DFT results

[r²SCAN] orthorhombic LaZn2 (Imma, #74): partial DOS of La 5d states at EF per eV and La atom = 1.50, partial DOS of La 4f states at EF per eV and La atom = 0.16, partial DOS of Zn 3d states at EF per eV and Zn atom = 0.013
[HSE] trigonal BaTa2O6 (barium metatantalate) (P-31m, #162), substitutional Fe on the Ta site: E(2-/3-) - E_VBM = 5.10 eV, E_CBM - E(2-/3-) = 0.83 eV
[r²SCAN] orthorhombic C2HfNb2 (Immm, #71) (remark: metallic, and in good metals electrons carry most of the heat): electron thermal conductivity ke at 300 K (WF law) = 43 W/mK, bulk-to-shear modulus ratio = 1.55, longitudinal wave speed cL = 6.55 km/s, transverse speed of sound = 3.86 km/s, average sound velocity = 4.27 km/s, θ_Debye = 529 K, minimum lattice thermal conductivity = 1.4 W/mK
[r²SCAN] Ba2Ni2Sb2N (C2/m): elastic stiffness constant C46 = 4.8 GPa
[r²SCAN] Au2In (I4/mmm), (110) surface, ending in Au2In over Au2In: surface formation energy = 0.46 J/m2
[r²SCAN and HSE06] CaAg(SeO3)2 (C2/c): optical dielectric constant = 3.84, ionic dielectric constant = 4.16, index of refraction (n) = 1.96, birefringence = 0.464, optical reflectivity at photon energies below Eg = 0.105, optical polarizability = 17.7 Å³ per formula unit
[HSE] β-gallium mononitride, substitutional P on the N site: E(1+/0) - E_VBM = 0.48 eV, donor ionization energy (1+/0) = 2.53 eV
[r²SCAN] orthorhombic CaFNaO4SiSr(111) slab (Fmmm, #69): surface formation energy = 0.86 J/m2
[r²SCAN+rVV10 shifted to the HSE06 gap] triclinic Cl6HKRu (P-1, #2): direct absorption onset at α = 10 μm⁻¹ = 1.95 eV, ideal solar cell efficiency η (thickness L = 0.5 μm, direct absorption) = 26.5 %
[r²SCAN] triclinic Ag16Ge7Hg8IrO32 (P1, #1): atomic volume = 15.0 Å³ per atom
[r²SCAN with HSE06 band edges] orthorhombic ZrO2 (zirconium oxide) (Pca2_1, #29), substitutional Mg on the Zr site, Δμ at the growth limit of lowest defect ΔHf (remark: further charges may be stable): defect formation energy with EF halfway between the VBM and CBM = 0.09 eV
[r²SCAN] Sr3Cu8Zn3 (Immm): Cu 3d orbital occupancy per atom = 9.8, occupied Cu 3d band center relative to the Fermi level = -3.12 eV, Zn 3d orbital occupancy per atom = 10, occupied Zn 3d band center relative to the Fermi level = -7.54 eV
[r²SCAN+rVV10] AgNi2Co3 (P4/mmm): DOS near EF (about ±0.2 eV) = 0.650 states/eV per atom, spin polarization near the Fermi level = -61.55 %, largest on-site spin moment = 1.990 μ_B
[r²SCAN+rVV10] monoclinic I2OTa (C2/m, #12): atomic volume = 26.8 Å³ per atom; vs observed: volume = 26.61 Å³/atom (293 K, diffraction)
[HSE] trigonal GeS2 (germanium disulphide) (P3_121, #152): calculated minimum direct band gap = 3.06 eV
[r²SCAN] cubic BaO6TlZr2 (Fm-3m, #225): ρ = 7.04 g/cm^3, decomposition energy ΔEd (compound minus competing phases) = 126 meV per atom, cohesive energy = 6.18 eV/atom, N(EF) = 0.22 per eV per atom